Computed values

PBE predicts that NiTe (P63/mmc) (on the lattice of PdTe) (remark: doubtful) has an average DOS within approximately ±0.2 eV of the Fermi level of 0.800 states/eV per atom.
PET-MAD-S 1.6 (machine-learned potential) gives tetragonal Al2BAs3 (I-4m2, #119) ((110) plane strained biaxially by -1%) an energy relative to the unstrained structure of 2.038 meV atom⁻¹ and a direction-averaged in-plane stress σip (positive for tension) of -1.603 GPa.
revPBE gives face-centered cubic Al (ε_[110] = +1%, uniaxial) an average DOS within approximately ±0.2 eV of the Fermi level of 0.388 states/eV per atom, an avg. Fermi velocity vF of 14.92 10⁵ m/s, a Drude ħω_p (rms average over x, y and z) of 12.44 eV, a (ρλ)_avg over directions of 5.031 10⁻¹⁶ Ω m², an energy relative to the unstrained structure of 0.873 meV atom⁻¹ and a uniaxial stress (tension positive) of 1.347 GPa. Experiment gives unstrained Al (Fm-3m) a plasma energy of 14.8 eV and a product of resistivity and mean free path of 7.6 10⁻¹⁶ Ω m² (single crystal, by Fuchs' model, residual resistivity against thickness).
HSE06@PBE gives NaCl-type NaI (under an applied pressure of 1 GPa) a calculated bandgap energy of 4.8 eV. Experiment gives NaI (Fm-3m) at ambient pressure a band gap of 5.8 eV.
PBE predicts that orthorhombic CoRhP (Pnma, #62) has a highest magnetic moment on any atom of 0.16 μ_B, a μ0M of 0.06 T, a magnitude of the spin polarisation P at the Fermi energy of 25 % and an energy by which FM order is favored over the best competing order of 0.0 meV per magnetic atom.
rSCAN gives α-quartz SiO2 (P3121, #152) a calculated bandgap energy of 6.3 eV. When it is measured, the band gap is 9.0 eV (quartz, approximate).
isotropic Eliashberg theory in PBEsol predicts that hexagonal KYPd2P2 (P63/mmc, #194) has an isotropic Migdal–Eliashberg critical temperature of 4.1 K.
PBE gives Cd3HgTe4 (Pm) (-3% uniaxial strain along [010]) an energy relative to the unstrained structure of 4.071 meV atom⁻¹ and a uniaxial stress (tension positive) of -1.173 GPa.
r2SCAN predicts that cubic ordered Cs0.5K0.5Au (Fm-3m, #225) has a magnetic moment of 0.0 μB/atom.
r2SCAN predicts that tetragonal RuIrGeSi (P4mm, #99) has a ΔEf of -0.3 eV atom⁻¹.
PBEsol, for the best-conducting or the mean polarisation predicts that trigonal Li2AuAl3 (P3m1, #156) (wavelength: 300, thickness: 10) has a lowest plasmon energy ħω_p (highest-conductivity or averaged polarization) of 13.81 eV.
r2SCAN predicts that trigonal Pt2Ga3 (P-3m1, #164) has a ΔEf of -0.6 eV atom⁻¹.
GW (G0W0@PBE) predicts that zinc-blende BP (F-43m) (at 10 GPa) has a calculated bandgap energy of 1.8 eV. As measured, BP (F-43m) at ambient pressure has a band gap of 2.0 eV (300 K).
PBEsol predicts that tetragonal SnCu2 (I4/mmm, #139) has an average DOS within approximately ±0.2 eV of the Fermi level of 0.260 states/eV per atom, an avg. Fermi velocity vF of 11.13 10⁵ m/s, an arithmetic mean of the Voigt and Reuss shear moduli of 25.19 GPa, a Hill-averaged Young's modulus of 70.28 GPa, a second-order elastic constant C11 of 114.4 GPa and a second-order elastic constant C12 of 104.4 GPa.
LAK predicts that trigonal AlB2N2P (P3m1, #156) has a ΔEf of -0.7 eV atom⁻¹.
PBEsol gives trigonal Ta3WC2 (P3m1, #156) an average volume per atom of 13 Å^3/atom.
PBE gives Zn2MnO4 (Imma) a density of 5.52 g/cc, an E_hull (compound itself excluded from the hull) of 22 meV atom⁻¹ and an energy of cohesion of 4.18 eV atom⁻¹.
r2SCAN gives TaVC2 (R3m) (on the lattice of TaSiC2) an average DOS within approximately ±0.2 eV of the Fermi level of 0.464 states/eV per atom and an avg. Fermi velocity vF of 3.979 10⁵ m/s.
r2SCAN predicts that alpha-GeTe (R3m, #160) ((0001) plane strained biaxially by -2%) has a lattice constant a of 4.103 Å, a length of lattice vector c of 11.32 Å, a density of 6.042 g/cc, an average distance from each atom to its closest neighbor of 2.787 Å, a shortest Ge–X distance (X in the first shell) of 2.787 Å and a distance from germanium to the furthest atom in its first coordination sphere of 3.307 Å. Experimentally, unstrained GeTe (R3m) has a = 4.163 Å (powder X-ray diffraction). Experimentally, unstrained GeTe (rhombohedral, R3m) has a density of 6.19 g/cm³.
PBEsol gives D022 TiAl3 (I4/mmm) (+0.8% uniaxial strain along [001]) an average DOS within approximately ±0.2 eV of the Fermi level of 0.420 states/eV per atom, an avg. Fermi velocity vF of 4.747 10⁵ m/s, a Drude ħω_p (rms average over x, y and z) of 4.285 eV, a free-carrier plasma energy in the ab plane of 4.431 eV, a c-axis Drude plasma frequency of 3.979 eV and a (ρλ)_avg over directions of 14.37 10⁻¹⁶ Ω m².
PBEsol predicts that NaCl-type YS (remark: without LO-TO splitting) has an ω_max(Γ) of 300 cm^-1.
PBE predicts that cubic TlBr (F-43m, #216) has a calculated minimum direct energy gap of 3.07 eV. In experiments on TlBr (Pm-3m), the smallest direct gap is 3.02 eV.
PBEsol gives antifluorite Na2Se (ε_[001] = +1.5%, uniaxial) a lowest zone-center optical phonon frequency (negative if imaginary) of 155.8 cm^-1, an orientation-averaged phonon thermal conductivity at 300 K of 4.014 W m⁻¹ K⁻¹, a lattice contribution to the thermal conductivity normal to the c axis at 300 K of 4.000 W m⁻¹ K⁻¹, a κL along the c axis at 300 K of 4.042 W m⁻¹ K⁻¹ and an isotropic average of the lattice thermal conductivity tensor at 300 K in the absence of isotopic disorder of 4.055 W m⁻¹ K⁻¹.
r2SCAN+U+rVV10 predicts that tetragonal TlBiFeO3Br (P4/nmm, #129) has a ΔEf of -1.3 eV atom⁻¹.